Formula & Space group & Case & Functional & Remark & Result & expt. \\
\hline
Mg$_{14}$ZnCrO$_{16}$ & Pmmm & - & r2SCAN+U shifted to the HSE06 gap & - & refractive index n along [100] at λ = 589 nm 1.85; refractive index n$_b$ at 589 nm 1.74; refractive index along the c axis at 589 nm 1.74 & - \\
La$_3$AlS$_6$ & Cmc2$_1$ & - & r2SCAN+rVV10 and r2SCAN & signs depend on the cell's orientation & piezoelectric modulus d$_{15}$ 3.8 pC/N; piezoelectric modulus d$_{24}$ -1.4 pC/N; piezoelectric modulus d$_{31}$ 0.1 pC/N; piezoelectric modulus d$_{32}$ -1.8 pC/N; piezoelectric modulus d$_{33}$ -0.1 pC/N & - \\
MoN & Pnma & - & DFT-r2SCAN & - & shear modulus of elasticity 223 GPa; elastic modulus 551 GPa; Poisson ratio (ν) 0.24; ρ 9.08 g cm⁻³; bulk modulus B 345 GPa; A^U 0.26 & MoN (P63mc): shear modulus 190 GPa (ultrasonic sound velocities); MoN (hexagonal delta, P63mc): bulk modulus 335 GPa (powder, synchrotron XRD in diamond-anvil cell); MoN (phase not stated): density 9180 kg/m³ \\
Zn5Ga2Al & Pbam & - & DFT-r2SCAN & - & ħω_p 10.49 eV; Fermi-surface rms average of v$_F$ 15.2 ×10⁵ m/s; product of electrical resistivity ρ and carrier mean free path λ 7.01 ×10⁻¹⁶ Ω m²; minimum plasma frequency 10.02 eV; maximum Drude plasma frequency 11.11 eV; resistivity–mean free path product along the best axis 6.30 ×10⁻¹⁶ Ω m² & - \\
La3FeSn3 & C2/m & - & DFT-r2SCAN & - & elastic constant C$_{44}$ 46.9 GPa; elastic constant C$_{55}$ 25.0 GPa; elastic constant C$_{66}$ 36.6 GPa; elastic constant C$_{15}$ -2.6 GPa; elastic constant C$_{25}$ 1.3 GPa; elastic constant C$_{35}$ 3.8 GPa & - \\
CaYCuTe$_2$Se & Cmcm & electron carriers & HSE06 + spin-orbit coupling & - & peak thermoelectric power factor per relaxation time at 300 K 3.5 ×10¹⁰ W/(m K² s); peak thermoelectric power factor per relaxation time at 600 K 9.8 ×10¹⁰ W/(m K² s); peak thermoelectric power factor per relaxation time at 900 K 18 ×10¹⁰ W/(m K² s) & - \\
Ag$_2$Cr$_2$SnS$_6$ & C2/m & - & DFT-HSE06 & - & electronic part of the relative permittivity (ε$_{el}$) 6.36; real part of the refractive index 2.52; optical anisotropy Δn 0.270; sub-bandgap reflectance 0.187; electronic polarisability 37.6 Å³ per formula unit & - \\
MnS2 & P-3m1 & (0001) surface & r2SCAN+rVV10 & - & surface energy σ 0.2 J/m^2 & - \\